Task: estimate the r2SCAN+rVV10 result for C21H16OS in P-1.
Answer: electron effective mass at 7° from [10−1] 2.4 m₀, electron effective mass at 10° from [111] 5.6 m₀ and conduction-band effective mass at 5° to the b direction 38 m₀

Q: What does r2SCAN+rVV10 give for Mg(BF4)2 in C2/c?
A: The E above hull is 65 meV per atom, the atomization energy per atom is 5.21 eV atom⁻¹ and the density ρ is 2.56 g cm⁻³.

Q: What does r2SCAN+rVV10 give for MnSnS3 in Pnma?
A: The average phonon frequency of the Mn atoms is 215 cm⁻¹, the average phonon frequency of the Sn atoms is 87 cm⁻¹ and the average phonon frequency of the S atoms is 230 cm⁻¹.

Q: What does DFT-PBEsol give for AgGa4AlSe8 in P-42m (remark: doubtful)?
A: The mean high-frequency relative permittivity is 8.459 and the polarization-averaged long-wavelength refractive index is 2.909.

Task: estimate the DFT-r2SCAN result for Dy2Rh3Ge5 in Ibam.
Answer: single-crystal elastic constant C44 71.5 GPa, single-crystal elastic constant C55 16.1 GPa and single-crystal elastic constant C66 64.1 GPa

Q: What does PBEsol+D3(BJ) give for ordered ZnS0.8Se0.2 in R3m?
A: The calculated direct band gap is 1.400 eV.

Task: estimate the r2SCAN+rVV10 result for NaPbSnSbO6 in R3.
Answer: net spin moment 0.00 μB per atom

Q: What does DFT-r2SCAN give for Sr4Al6O12Se in I-43m?
A: The single-crystal elastic constant C11 is 122 GPa, the single-crystal elastic constant C12 is 71.6 GPa and the single-crystal elastic constant C44 is 42.9 GPa.

Q: What does DFT-r2SCAN give for Rh3Ir2Pd in P4/mmm?
A: The unscreened free-electron (Drude) plasma energy is 7.39 eV, the minimum unscreened plasma energy over polarizations is 6.38 eV, the localized surface plasmon resonance quality factor −ε_1/ε_2 at 633 nm is 0.98, the solar absorptance α_s (opaque) is 18 %, the T_vis of a 10 nm film is 10 % and the hyperbolic window width is 0.00 eV.

Q: What does r2SCAN+rVV10 give for SrCuScTe3 in P21/m?
A: The shear modulus is 23.3 GPa, the E-modulus is 59.3 GPa, the lateral contraction ratio ν is 0.27, the density ρ is 5.62 g cm⁻³, the hydrostatic bulk modulus is 43.2 GPa and the Ranganathan–Ostoja-Starzewski anisotropy index is 1.0.

Task: estimate the DFT-r2SCAN result for NaLiSi2O5·2H2O in C2/c.
Answer: K_0 53 GPa

Q: What does DFT-r2SCAN give for Sr12Ag6In in Im-3?
A: The principal EFG component V_zz at the In site is 0.00 ×10²¹ V/m².

Q: What does DFT-r2SCAN give for palmierite-type Ba3Nb2O8?
A: The lattice parameter a is 6.062 Å, the lattice constant c is 21.36 Å, the density ρ is 5.319 g cm⁻³, the average nearest-neighbor distance ⟨d_NN⟩ is 2.030 Å and the longest Ba bond length in the first coordination shell is 2.783 Å.
Experiment gives Ba3Nb2O8 (R-3m) a = 6.048, c = 21.289 Å (diffraction).

Task: estimate the DFT-r2SCAN result for Cd2ZrSnO6 in R3.
Answer: ΔH_f -2.17 eV atom⁻¹

Q: What does DFT-HSE06 give for Sc3BiN in Pm-3m?
A: The lowest ω_opt(Γ) (< 0 if imaginary) is 133.7 cm⁻¹.

Q: What does DFT-r2SCAN give for Au5Zn6 in Immm?
A: The ΔH_f is -0.21 eV atom⁻¹.

Task: estimate the DFT-r2SCAN result for Mg2ZrRh4Ge in P4/mmm.
Answer: atomic volume 15.0 A^3/atom

Q: What does DFT-r2SCAN give for VMo2S4 in C2/m?
A: The single-crystal elastic constant C44 is 86.6 GPa, the single-crystal elastic constant C55 is 68.8 GPa, the single-crystal elastic constant C66 is 69.2 GPa, the single-crystal elastic constant C15 is -25.6 GPa, the single-crystal elastic constant C25 is 4.6 GPa and the single-crystal elastic constant C35 is 1.6 GPa.

Task: estimate the r2SCAN+U result for Ra4CaMn2MoO12 in R3m.
Answer: largest spin magnetic moment in an atom-centered sphere 2.55 Bohr magnetons

Q: What does r2SCAN+U give for NiSnF4 in P-1?
A: The atomic volume is 13.4 A^3/atom.

Task: estimate the r2SCAN+U result for Co3W(PO4)6 in P1.
Answer: total m_s (with SOC) 6.99 μB per formula unit

Q: What does DFT-r2SCAN give for K3InSi2O7 in P6_3/mmc?
A: The energy spacing of the two uppermost valence bands is 0.00 eV.

Task: estimate the DFT-r2SCAN result for ErAl2Ge2 in P-3m1.
Answer: ΔH_f -0.47 eV atom⁻¹

Task: estimate the r2SCAN+rVV10 shifted to the HSE06 gap result for NaHfCl14 in P1.
Answer: maximum theoretical PV efficiency for a 0.5-micrometer-thick absorber (direct absorption only) 28.4 %